First-principles data

1. rhombohedral ordered Ga0.75Al0.25As in R3m, #160: PBEsol min. optical phonon freq. at Γ (imag. as negative) 49.78 cm-1, direction-averaged CLTE at room temperature 5.775 ×10⁻⁶ K⁻¹, linear thermal expansivity normal to the c-axis at room temperature 5.836 ×10⁻⁶ K⁻¹, linear expansion coefficient α∥c at room temperature 5.652 ×10⁻⁶ K⁻¹, heat-capacity-weighted average of the mode Grüneisen parameters at room temperature 0.725, Cp at room temperature 46.10 J/(mol K)
2. tetragonal BaMg2P2 in I4/mmm, #139, element: Ba: a learned potential, harmonic, on a structure that the potential relaxed and DFT didn't upper edge divided by lower edge of the lowest-frequency gap in the phonon spectrum computed with a machine-learning force field (1 without a gap) 1, zero-point energy from a machine-learned potential 39.7 meV atom⁻¹, vibrational entropy at 298 K by a learned potential 148.5 J/(mol K), MLIP-predicted mean barium phonon frequency 67 cm-1, 1D u_rms (Ba, 298 K, ML potential) 0.124 Å
3. 1T-Li2MnO2: harmonic phonons (r2SCAN, with PBE+U's Born charges) harmonic vibrational heat capacity at 298 K calculated with r2SCAN 94.0 J/(mol K)
4. monoclinic RbNaSiO3 in P2_1, #4: a learned potential, harmonic, on a structure that the potential relaxed and DFT didn't upper edge divided by lower edge of the lowest-frequency gap in the phonon spectrum computed with a machine-learning force field (1 without a gap) 1.07, zero-point energy from a machine-learned potential 70.6 meV atom⁻¹, vibrational entropy at 298 K by a learned potential 139.2 J/(mol K)
5. orthorhombic LiSc3C4 in Immm, #71: PBEsol, harmonic top-to-bottom frequency ratio of the lowest-lying gap in the PBEsol phonon spectrum (1 when there is no gap) 1.04, PBEsol zero-point energy 77.7 meV atom⁻¹, PBEsol vibrational entropy S_vib at 298 K 121.6 J/(mol K), harmonic Cv(298 K) from PBEsol 144.8 J/(mol K)
6. B3 beryllium sulfide (BeS): PBEsol direction-averaged CLTE at room temperature 5.804 ×10⁻⁶ K⁻¹, heat-capacity-weighted average of the mode Grüneisen parameters at room temperature 0.800, Cp at room temperature 36.16 J/(mol K), entropy S at T = 298.15 K 30.14 J/(mol K) [lab value: heat capacity = 34 J/(mol K) (298 K), standard entropy = 34 J/(mol K) (cubic)]
7. gamma-molybdenum monocarbide (MoC) in P-6m2, #187: PET-OMAD-S (machine-learned potential) entropy S at T = 298.15 K 28.20 J/(mol K) [lab value: MoC (phase not stated): standard entropy = 8.2 cal/(mol K) (298 K)]
8. Ni3Pb2Se2 shandite: PBEsol (remark: doubtful: differences from other cells or methods may come from unequal k-meshes, smearings or other settings) direction-averaged CLTE at room temperature 19.22 ×10⁻⁶ K⁻¹, linear thermal expansivity normal to the c-axis at room temperature 17.79 ×10⁻⁶ K⁻¹, linear expansion coefficient α∥c at room temperature 22.06 ×10⁻⁶ K⁻¹, heat-capacity-weighted average of the mode Grüneisen parameters at room temperature 1.852, Cp at room temperature 175.35 J/(mol K), entropy S at T = 298.15 K 292.60 J/(mol K)
9. monoclinic ordered Ta0.5Nb0.5SeS2 in P2_1/m, #11: PET-MAD, harmonic (on a structure that the potential relaxed and DFT didn't) upper edge divided by lower edge of the lowest-frequency gap in the phonon spectrum computed with a machine-learning force field (1 without a gap) 1.34, zero-point energy from a machine-learned potential 38.8 meV atom⁻¹, vibrational entropy at 298 K by a learned potential 118.4 J/(mol K), constant-volume heat capacity CV at 298 K (MLIP, harmonic approximation) 90.4 J/(mol K)
10. rutile SnO2 in P42/mnm, at 6 GPa: PBEsol min. optical phonon freq. at Γ (imag. as negative) 72.66 cm-1, direction-averaged CLTE at room temperature 2.258 ×10⁻⁶ K⁻¹, linear thermal expansivity normal to the c-axis at room temperature 1.556 ×10⁻⁶ K⁻¹, linear expansion coefficient α∥c at room temperature 3.661 ×10⁻⁶ K⁻¹, heat-capacity-weighted average of the mode Grüneisen parameters at room temperature 0.570, Cp at room temperature 55.44 J/(mol K) [lab value: SnO2 (P42/mnm) at ambient pressure: linear thermal expansion coefficient = 3.4 10⁻⁶/K (298 K), linear thermal expansion coefficient = 3.7 10⁻⁶/K (along c, 295 K), Grüneisen parameter = 0.88; SnO2 (cassiterite, P42/mnm) at ambient pressure: heat capacity = 52.59 J/(mol K) (298 K); SnO2 (rutile, P42/mnm) at ambient pressure: linear thermal expansion coefficient = 4 10⁻⁶/K (in the basal plane)]
11. Gd3Co7Ni2B6 in Cmmm: PBEsol, quasi-harmonic to first order, at constant pressure, with the electrons' part, if any Cp at room temperature (PBEsol) 383 J/(mol K)
12. Sn3Se2Te in P-3m1: PBEsol entropy S at T = 298.15 K 290.34 J/(mol K)
13. Ta2B in I4/m: PBEsol with the coupling to phonons electronic specific heat coefficient γ 4.97 mJ/(mol K²) [lab value: Ta2B (I4/mcm): Sommerfeld coefficient = 5.76 mJ/(mol K²) (traces of γ-TaB)]
14. rhombohedral NaYSe2 in R-3m, #166: PET-OMAD-S (machine-learned potential) entropy S at T = 298.15 K 151.36 J/(mol K)
15. SrAgP in P63/mmc, element: Sr: r2SCAN, harmonic high-to-low edge ratio of the lowest-lying vibrational band gap at the r2SCAN level (1 if no gap opens) 1.07, zero-point vibrational energy (ZPVE) from the r2SCAN meta-GGA 26.4 meV atom⁻¹, vib. entropy (298 K, r2SCAN) 114.6 J/(mol K), harmonic vibrational heat capacity at 298 K calculated with r2SCAN 71.4 J/(mol K), average vibrational frequency of Sr (r2SCAN) 110 cm-1, RMS displacement of Sr along one axis at 298 K (r2SCAN) 0.097 Å
16. tetragonal B2NAs in P-4m2, #115: PET-OMAD-S (machine-learned potential) min. optical phonon freq. at Γ (imag. as negative) 298.3 cm-1, direction-averaged CLTE at room temperature 2.732 ×10⁻⁶ K⁻¹, linear thermal expansivity normal to the c-axis at room temperature 8.195 ×10⁻⁶ K⁻¹, linear expansion coefficient α∥c at room temperature -8.192 ×10⁻⁶ K⁻¹, heat-capacity-weighted average of the mode Grüneisen parameters at room temperature 0.604, Cp at room temperature 61.56 J/(mol K)
17. rhombohedral CaNiF6 in R-3, #148: r2SCAN+U, harmonic first phononic bandgap edge ratio f_upper/f_lower from r2SCAN+U (1 when there is no gap) 1.06, zero-point energy (r2SCAN+U) 59.7 meV atom⁻¹, lattice vibrational entropy at 298 K from r²SCAN+U harmonic phonons 181.6 J/(mol K)
18. Lu2VPO8 in I-4m2: PBEsol entropy S at T = 298.15 K 223.6 J/(mol K), static refractive index n(0) averaged over directions 1.993, double refraction (ne − no) 0.169
19. C49 hafnium disilicide (HfSi2) in Cmcm, #63: r2SCAN, harmonic, at constant volume harmonic vibrational heat capacity at 298 K calculated with r2SCAN 65.7 J/(mol K) [lab value: heat capacity = 66.53 J/(mol K) (298.15 K)]
20. rhombohedral CsCu2SCl in R-3m, #166, element: Cu: PET-OMAD, harmonic (on a structure that the potential relaxed and DFT didn't) upper edge divided by lower edge of the lowest-frequency gap in the phonon spectrum computed with a machine-learning force field (1 without a gap) 1.62, zero-point energy from a machine-learned potential 27.0 meV atom⁻¹, vibrational entropy at 298 K by a learned potential 219.0 J/(mol K), constant-volume heat capacity CV at 298 K (MLIP, harmonic approximation) 117.0 J/(mol K), MLIP-predicted mean copper phonon frequency 133 cm-1
21. double perovskite Ba2CaTeO6, temperature: 1200: self-consistent phonons (a learned potential corrected by PBEsol, on DFT's structure as the potential relaxed it when warm) S_vib(1200 K) from SCPH with a PBEsol-corrected MLIP 562 J/(mol K), temperature from which it is stable by SCPH as relaxed by a learned potential corrected to PBEsol 290 K
22. PbCdOCl2 in C2/m, element: Pb: PBEsol, harmonic top-to-bottom frequency ratio of the lowest-lying gap in the PBEsol phonon spectrum (1 when there is no gap) 1.08, PBEsol zero-point energy 30.8 meV atom⁻¹, PBEsol vibrational entropy S_vib at 298 K 190.5 J/(mol K), harmonic Cv(298 K) from PBEsol 116.0 J/(mol K), normalized first moment of the Pb partial phonon DOS (PBEsol) 78 cm-1, one-dimensional root mean square displacement of lead atoms at 298 K (PBEsol) 0.129 Å
23. cubic nickel diantimonide (NiSb2) in Pa-3, #205: a learned potential, harmonic, on a structure that the potential relaxed and DFT didn't upper edge divided by lower edge of the lowest-frequency gap in the phonon spectrum computed with a machine-learning force field (1 without a gap) 1.06, zero-point energy from a machine-learned potential 28.8 meV atom⁻¹, vibrational entropy at 298 K by a learned potential 105.6 J/(mol K)
24. K5Na3S4 in P-42m: PBEsol, harmonic top-to-bottom frequency ratio of the lowest-lying gap in the PBEsol phonon spectrum (1 when there is no gap) 1, PBEsol zero-point energy 25.6 meV atom⁻¹, PBEsol vibrational entropy S_vib at 298 K 449 J/(mol K)
25. rhombohedral molybdenum disulphide (MoS2): r2SCAN+D4, quasi-harmonic to first order, at constant pressure heat capacity at constant pressure at room temperature (r2SCAN) 62.7 J/(mol K) [lab value: MoS2 (molybdenite, C7, P63/mmc): heat capacity = 63.6 J/(mol K) (298.15 K)]
26. cubic Mg4Ag3PdSb4 in P-43m, #215: PET-OMAD-S (machine-learned potential) direction-averaged CLTE at room temperature 17.76 ×10⁻⁶ K⁻¹, heat-capacity-weighted average of the mode Grüneisen parameters at room temperature 1.960, Cp at room temperature 296.4 J/(mol K), entropy S at T = 298.15 K 466.1 J/(mol K)
27. tetragonal NaMg4Tl4Pb in P4/m, #83: PBEsol, quasi-harmonic to first order, at constant pressure, with the electrons' part, if any Cp at room temperature (PBEsol) 258 J/(mol K)
28. rhombohedral BAl3As4 in R3m, #160: PET-OMAD-S (machine-learned potential) entropy S at T = 298.15 K 206.80 J/(mol K)
29. cubic LaIn3 in Pm-3m, #221: PBEsol with the coupling to phonons electronic specific heat coefficient γ 8.31 mJ/(mol K²) [lab value: Sommerfeld coefficient = 6.28 mJ/(mol K²) (AuCu3 type)]
30. rhombohedral sodium yttrium sulfide (NaYS2) in R-3m, #166, P = 1 GPa: PBEsol min. optical phonon freq. at Γ (imag. as negative) 135.8 cm-1, direction-averaged CLTE at room temperature 15.28 ×10⁻⁶ K⁻¹, linear thermal expansivity normal to the c-axis at room temperature 11.24 ×10⁻⁶ K⁻¹, linear expansion coefficient α∥c at room temperature 23.37 ×10⁻⁶ K⁻¹, heat-capacity-weighted average of the mode Grüneisen parameters at room temperature 1.346, Cp at room temperature 94.12 J/(mol K)
31. ZrTa6B4C5 in R-3m: a learned potential, quasi-harmonic to first order, at constant pressure, on a structure that the potential relaxed and DFT didn't heat capacity at constant pressure at 300 K by a learned potential 282 J/(mol K)
32. C15 NaAu2, element: Au: PBEsol, harmonic, at constant volume harmonic Cv(298 K) from PBEsol 72.9 J/(mol K)